First-principles data

When Mg2Ge2SbAs3 (space group C2, no. 5) is calculated with r2SCAN, the volume is 26 Å³ per atom.
When SrTaNO2 (space group Pmc2_1, no. 26) (uniaxial strain ε = +2% along [010]) is calculated with PBEsol, the volume is 13 Å³ per atom.
When A15 Nb3Te is calculated with PBEsol, the volume is 18 Å³ per atom.
We ran r2SCAN on Pt2MnAl (space group P4/mmm, no. 123) and found that its volume is 15 Å³ per atom.
We ran PBEsol on Y2ScGaN4 (space group Fmmm, no. 69) and found that its volume is 12 Å³ per atom.
When SrYMgFeO6 (space group Pc) is calculated with r2SCAN+U, the volume is 11 Å³ per atom.
When Co4CuGa11 (space group P2/m, no. 10) is calculated with r2SCAN, the volume is 15 Å³ per atom.
We ran r2SCAN on L12 VPt3 (spin-restricted) and found that its volume is 15 Å³ per atom. Measurements on VPt3 (Pm-3m) find a volume of 14.59 Å³/atom (diffraction).
We ran MACE-MPA-0 (machine-learned potential) on rock-salt ScN (space group Fm-3m) and found that its volume is 12 Å³ per atom. Experiment gives ScN (Fm-3m) a volume of 10.94 Å³/atom (diffraction).
When Sr2ScSbO6 (space group P2_1/c, no. 14) is calculated with HSE06, the volume is 13 Å³ per atom.
We ran PET-OMat-S (machine-learned potential) on La2Pt2SiGe3 (space group Amm2, no. 38) (uniaxial strain ε = -3% along [001]) and found that its volume is 21 Å³ per atom.
When CuNbF6 (space group Fm-3m, no. 225) is calculated with vdW-DF-cx, the volume is 17 Å³ per atom.
When Ag15CuTaP15N32 (space group I-4, no. 82) is calculated with r2SCANh, the volume is 11 Å³ per atom.
We ran PET-OMat-S (machine-learned potential) on BaHgS2 (space group R-3m, no. 166) and found that its volume is 40 Å³ per atom. Experimentally, BaHgS2 (Pmc21) has a volume of 27.86 Å³/atom (296 K, diffraction).
When NiRh4Zn (space group C2/m, no. 12) is calculated with r2SCAN, the volume is 13 Å³ per atom.
We ran r2SCAN on FrTcO4 (space group I4_1/amd, no. 141) and found that its volume is 22 Å³ per atom.